First-principles data

Compound	Symmetry	Case	Method	Remark	Result	measured
orthorhombic Bi<sub>2</sub>S<sub>3</sub>	-	-	PET-OMAD-S+D3(BJ) (machine-learned potential)	-	atomic volume 22.9 Å³/atom	volume = 25.35 Å³/atom (diffraction)
MgMn2Fe2(PO4)4	P1	-	r2SCAN+U	-	average electron effective mass 8.60 m₀	-
β-NaFeO2-type MgSnN<sub>2</sub>	-	(100) face, 14.8 Å film	MS1	-	conduction band minimum below the vacuum level 4.24 eV	-
rhombohedral CuAsS	No. 166	-	r2SCAN+rVV10	-	calculated bandgap energy 0.00 eV	-
triclinic In<sub>3</sub>BiTa<sub>4</sub>O<sub>16</sub>	No. 1	-	r2SCAN	-	avg. distance from In to its 7 NNs 2.332 angstrom	-
tetragonal Cs<sub>2</sub>RhF<sub>4</sub>Cl<sub>2</sub>	No. 139	(100) face, 10.4 Å film	r2SCAN+D3(BJ)-ATM	-	highest spin moment of any atom 0.664 Bohr magnetons	-
monoclinic In<sub>3</sub>MoO<sub>7</sub>	No. 4	-	r2SCAN+U and HSE06	signs depend on the cell's orientation	piezoelectric polarisation per unit strain, e<sub>14</sub> 0.10 C m⁻²; piezoelectric polarisation per unit strain, e<sub>16</sub> 0.56 C m⁻²; piezoelectric polarisation per unit strain, e<sub>21</sub> -0.38 C m⁻²; piezoelectric polarisation per unit strain, e<sub>22</sub> 2.39 C m⁻²; piezoelectric polarisation per unit strain, e<sub>23</sub> 1.97 C m⁻²; piezoelectric polarisation per unit strain, e<sub>25</sub> 0.09 C m⁻²	-
Y4MgCu	F-43m	-	r2SCAN	-	net spin moment 0.07 μB per atom	-
monoclinic Dy<sub>2</sub>OS<sub>2</sub>	No. 14	N<sub>O</sub> center	r2SCAN with HSE06 band edges	4f levels left out	(2+/3+) defect level above the top of the valence band 0.13 eV; (2+/3+) defect level below the bottom of the conduction band 3.41 eV; (+/2+) defect level above the top of the valence band 0.36 eV; (+/2+) defect level below the bottom of the conduction band 3.18 eV; (-/+) defect level above the top of the valence band 0.87 eV; (-/+) defect level below the bottom of the conduction band 2.68 eV	-
triclinic C<sub>12</sub>H<sub>24</sub>MnN<sub>6</sub>O<sub>8</sub>	No. 2	-	r2SCAN+rVV10	-	average electron effective mass 8.50 m₀	-
monoclinic LiUI<sub>4</sub>Br<sub>2</sub>	No. 12	-	r2SCAN+rVV10	-	d<sub>NN</sub>(Li–Br) 2.68 angstrom; d<sub>NN</sub>(U–Br) 2.70 angstrom; d<sub>NN</sub>(U–I) 2.92 angstrom	-
trigonal Ba<sub>3</sub>HfSn<sub>2</sub>O<sub>9</sub>	No. 164	In<sub>Sn</sub> center, 1 in 6	LDA	doubtful	net spin magnetic moment per cell 0.002 Bohr magnetons; highest spin moment of any atom 0.000 Bohr magnetons	-
cubic Ca<sub>3</sub>Pd<sub>4</sub>Ga<sub>4</sub>	No. 217	-	r2SCAN	-	Ca 3d projected DOS at the Fermi level (states/eV per Ca atom) 0.19; Pd 4d projected DOS at the Fermi level (states/eV per Pd atom) 0.12; Ga 4s projected DOS at the Fermi level (states/eV per Ga atom) 0.044; Ga 4p projected DOS at the Fermi level (states/eV per Ga atom) 0.30	-
SrCu2AsSb	P4/nmm	Bi substituting for Sb, 1 in 8	SevenNet-l3i5 (machine-learned potential)	-	substitution energy E<sub>sub</sub> 0.41 eV	-
monoclinic Na<sub>3</sub>InPa<sub>2</sub>Te<sub>6</sub>	No. 12	-	r2SCAN+rVV10	-	Pa spin moment magnitude (with SOC) 0.95 Bohr magnetons	-
cubic Ac<sub>2</sub>Zr<sub>2</sub>O<sub>7</sub>	No. 227	-	r2SCAN	-	atomic volume 15.2 Å³/atom	-
C5FeO5	C2/c	at 2 GPa	HSE06+D3	-	calculated bandgap energy 4.77 eV	-
amorphous AlYO3 on 4H-SiC	-	-	dielectric-dependent PBE0	a learned potential made the glass	calculated band-gap energy of the gate insulator 6.418 eV	-
2H-GaS	-	-	PET-OMat-S+D3(BJ) (machine-learned potential)	-	lowest zone-centre optic mode frequency (negative when imaginary) 26.04 cm-1	-
trigonal Mn<sub>6</sub>O	No. 162	-	PBEsol	-	calculated density 8.357 g/cm³; average nearest-neighbor distance ⟨d<sub>NN</sub>⟩ 1.922 angstrom; a-axis lattice constant 4.495 angstrom; c-axis lattice parameter 3.924 angstrom; average nearest-neighbor distance for manganese atoms 1.922 angstrom	-
orthorhombic La<sub>3</sub>CuO<sub>2</sub>S<sub>3</sub>	No. 62	on the r2SCAN structure	HSE06	-	calculated bandgap energy 1.83 eV	-
monoclinic Rb<sub>2</sub>CeTe<sub>3</sub>	No. 12	-	r2SCAN+rVV10	-	tellurium 5s band centre (filled states only, valence band top at zero) -9.32 eV; per-atom electron population of the occupied Te(5p) states 4.7; tellurium 5p band centre (filled states only, valence band top at zero) -0.90 eV	-
β-Cr2N	P-31m	-	r2SCAN	-	formation energy per atom -0.25 eV per atom	formation enthalpy = -30.5 kcal/mol (298 K)
hexagonal ZrNi<sub>3</sub>Ga<sub>2</sub>	No. 194	(10-12) face	r2SCAN	-	specific surface energy 1.94 J m⁻²	-
LaCu9Zn3	C2/m	-	r2SCAN	-	optical reflectivity R at 450 nm 57 %; optical reflectivity R at 550 nm 63 %; optical reflectivity R at 633 nm 75 %; optical reflectivity R at 650 nm 76 %	-
K2PbP4O12	I-4	-	r2SCAN	-	frequency of the highest phonon mode 1318 cm-1; highest LO phonon frequency at Γ 1315 cm-1; mean vibrational frequency 469 cm-1; Debye characteristic temperature from the first moment of the phonon spectrum 900 K; largest gap in the vibrational density of states (VDOS) 90 cm-1; vibrational energy at 0 K 87.3 meV atom⁻¹	-
monoclinic CaPd<sub>2</sub>F<sub>6</sub>	No. 15	n-type carriers	r2SCAN + spin-orbit coupling	The undoped crystal's own electrons and holes change the coefficient by 10 μV/K or more up to 10¹⁸ per cm³ at 600 K and up to 10¹⁹ at 900 K, and the second set's often at heavier doping and lower temperature too. Those values, of which some even have their sign reversed, hang on the gap, and on giving electrons and holes the same relaxation time. r2SCAN usually makes a gap too narrow. HSE06 gives these bands a gap of 2.71 eV	Seebeck coefficient S at T = 600 K and doping concentration 1e+18 cm⁻³ -766 μV/K; Seebeck coefficient S at T = 600 K and doping concentration 1e+19 cm⁻³ -581 μV/K; Seebeck coefficient S at T = 600 K and doping concentration 1e+20 cm⁻³ -383 μV/K; Seebeck coefficient S at T = 600 K and doping concentration 1e+21 cm⁻³ -189 μV/K	-
monoclinic NaCaGeBr<sub>5</sub>	No. 15	-	r2SCAN+rVV10	-	E_above_hull 77 meV atom⁻¹; cohesive energy per atom 3.30 eV per atom; calculated density 3.48 g/cm³	-
tetragonal Cd<sub>5</sub>TeS<sub>4</sub>	No. 119	holes	r2SCAN + spin-orbit coupling	The undoped crystal's own electrons and holes change the coefficient by 10 μV/K or more up to 10¹⁸ per cm³ at 900 K, and the second set's often at heavier doping and lower temperature too. Those values hang on the gap, and on giving electrons and holes the same relaxation time. r2SCAN usually makes a gap too narrow. HSE06 gives these bands a gap of 1.21 eV	Seebeck coefficient S at T = 600 K and doping concentration 1e+18 cm⁻³ 662 μV/K; Seebeck coefficient S at T = 600 K and doping concentration 1e+19 cm⁻³ 466 μV/K; Seebeck coefficient S at T = 600 K and doping concentration 1e+20 cm⁻³ 281 μV/K; Seebeck coefficient S at T = 600 K and doping concentration 1e+21 cm⁻³ 97 μV/K	-
Sr2Nb2O7	C2/m	-	PBEsol	doubtful	direction-averaged CLTE at 300 K 4.397 ppm/K	-
hexagonal HoIrSn	No. 189	recoil-free γ-ray resonance absorption by iridium-193	r2SCAN	-	mean isomer shift δ with respect to metallic iridium 0.69 mm/s	-
beta-BaB<sub>2</sub>O<sub>4</sub>	-	-	r2SCAN	-	principal component of the electric field gradient at the barium site 4.60 ×10²¹ V/m²; quadrupole asymmetry parameter for barium 0.85; modulus of the barium nuclear quadrupole coupling e²Qq/h 26.3 MHz; highest ν<sub>NQR</sub>(Ba) 14.6 MHz	-